Computed values

formula	space group	case	measured	method	remark	result
orthorhombic silver copper sulfide	#63	-	AgCuS (room-temperature orthorhombic (beta), Cmc21): band gap 0.9 eV (optical diffuse reflectance)	HSE06	-	computed bandgap energy 0.73 eV
trigonal Rb2LiAlF6	#164	-	-	HSE06+BSE	-	lowest direct exciton binding energy 1.847 eV; first bright exciton energy EX 7.674 eV; BSE refractive index at 589 nm 1.435
triclinic C26H18Cl6N2O2	#2	-	-	r2SCAN+rVV10	-	carbon 2p occupation number per atom 2.7; VBM-referenced center of mass of the occupied C 2p partial DOS -5.51 eV; hydrogen 1s occupation number per atom 0.7; VBM-referenced center of mass of the occupied H 1s partial DOS -6.57 eV; oxygen 2p occupation number per atom 4.2; VBM-referenced center of mass of the occupied O 2p partial DOS -6.39 eV
B2 HfRh	-	-	-	r2SCAN	-	absolute Raman scattering efficiency of the strongest line 0 ×10⁻⁹ per cm per sr; total Raman scattering efficiency S 0 ×10⁻⁹ per cm per sr
monoclinic K3USn2Te6	#12	-	-	r2SCAN+rVV10	-	electron DOS mass mde 4.2 m₀; effective density of states for electrons at room temperature 2.2e+20 per cm³; energy of the next same-spin conduction band above the lowest conduction band 0.01 eV; hole effective mass 1.0 m₀; m*_DOS,h 2.4 m₀; effective density of states in the valence band at room temperature 9.2e+19 per cm³
YCuOSe	P4/nmm	at 2.5 GPa	-	HSE06	-	mean atomic volume 16.0 Å3/atom
Li2AgSn2	I41/amd	-	-	r2SCAN	-	real relative permittivity (n² − k²) at 633 nm 2.2; imaginary dielectric function ε2(633 nm) 8.9
monoclinic Ca2(O2)Br3	#12	-	-	r2SCAN+rVV10	without LO-TO splitting	highest phonon wavenumber at q = 0 (without LO–TO splitting) 1161 cm^-1
Li2Pb2NpO6	P-3	-	-	r2SCAN+rVV10	-	computed Eg (direct) 1.98 eV; computed fundamental gap including spin–orbit effects 1.80 eV
monoclinic Na2Ce2US6	#12	-	-	r2SCAN+rVV10 shifted to the HSE06 gap	-	computed absorption onset relative to the band gap 0.09 eV; direct absorption edge (α = 10 μm⁻¹) 2.82 eV; α at 589 nm (direct transitions only) 0.00 per μm; ideal solar conversion efficiency of a 0.5 micron thick PV cell without phonon-assisted absorption 7.1 %
CaMg9Ni3	C2/m	-	-	r2SCAN	-	nickel 3d occupation number per atom 9.1; occupied Ni 3d band center relative to the Fermi level -1.43 eV
tetragonal Ta2NbPt	#131	-	-	r2SCAN	-	mean Ta Bader volume 15.6 Å^3; mean Nb Bader volume 14.9 Å^3; mean Pt Bader volume 22.9 Å^3
CsTiSe2	C2/c	-3% biaxial strain in the (100) plane	-	B3LYP	-	computed bandgap energy 2.02 eV
monoclinic zirconium dioxide	-	temperature: 1000	-	PET-MAD, by classical dynamics	-	average linear CTE (300–1000 K, MD with a universal MLIP) 8.6 ppm/°C
orthorhombic K2CoS2	#72	-	-	r2SCAN+rVV10	-	stiffness coefficient c44 6.2 GPa; stiffness coefficient c55 15.7 GPa; stiffness coefficient c66 10.4 GPa
RbLa2CoO5	P4/mbm	-	-	r2SCAN+U	-	site-resolved magnetic moment (Co) 1.73 μ_B
rhombohedral NaLa2PaO6	#146	-	-	r2SCAN	-	formation energy per atom -3.46 eV/atom
tetragonal BaCuBi(110)	#109	6.6 Å thick	-	LDA	doubtful: it includes the strain energy of another functional's geometry	E_surf 0.72 J/m2
monoclinic AgCd3Cl8	#12	-	-	r2SCAN+rVV10	-	maximum on-site magnetic moment 0.38 μ_B; magnetic polarization J 0.00 T; E(lowest non-FM order) − E(FM) -9 meV per magnetic atom
tetragonal BeIn2S4	#121	-	-	r2SCAN	-	mean on-site interatomic force constant (IFC) for Be 128 N/m; mean on-site interatomic force constant (IFC) for In 163 N/m; mean on-site interatomic force constant (IFC) for S 143 N/m
CuAg2Zn3	C2/m	-	-	r2SCAN	-	L* 88; CIELAB a* 2; colour coordinate b* 4; C* value in CIELAB color space 5
monoclinic Ag2P2O5F2	#15	-	-	r2SCAN+rVV10	-	mean Bader charge on silver atoms 0.77 e; mean Bader charge on phosphorus atoms 3.87 e; mean Bader charge on oxygen atoms -1.52 e; mean Bader charge on fluorine atoms -0.84 e
triclinic Ag2C2O5	#1	-	-	HSE06	-	computed Eg (direct) 3.63 eV; computed fundamental gap including spin–orbit effects 3.56 eV
Na2BaNiH8	P-3m1	-	-	r2SCAN shifted to the HSE06 gap	-	ordinary refractive index at 589 nm 1.94; c-axis refractive index at 589 nm 1.96
tetragonal TcBO4	#141	-	-	r2SCAN	-	mean atomic volume 8.7 Å3/atom
rhombohedral CaIn12Sn6	#148	-	-	r2SCAN	-	indium 5s occupation number per atom 1.3; occupied In 5s band center relative to the Fermi level -4.85 eV; indium 5p occupation number per atom 1.8; occupied In 5p band center relative to the Fermi level -3.41 eV; tin 5s occupation number per atom 1.5; occupied Sn 5s band center relative to the Fermi level -6.80 eV
HfCu4Zn4	I4/mmm	(100) surface, 16.8 Å film	-	PBEsol	-	work function 4.73 eV
rhombohedral LaGaO3	R-3c	(11-20) surface, ending in 2 O over O	-	r2SCAN	-	E_surf 1.25 J/m2
rock-salt ytterbium monosulfide	-	-	-	r2SCAN	-	reflectance at a wavelength of 450 nm 14 %; reflectance at a wavelength of 550 nm 17 %; reflectance at a wavelength of 633 nm 23 %; reflectance at a wavelength of 650 nm 24 %
Sr4TiMo3O12	P4/mmm	(112) surface	-	r2SCAN	-	E_surf 1.56 J/m2
monoclinic AgBi5Nb4O18	#8	-	-	r2SCAN	-	formation energy per atom -2.10 eV/atom
Fe4B6O12S	Cm	-	-	r2SCAN+U	-	computed Eg (direct) 2.87 eV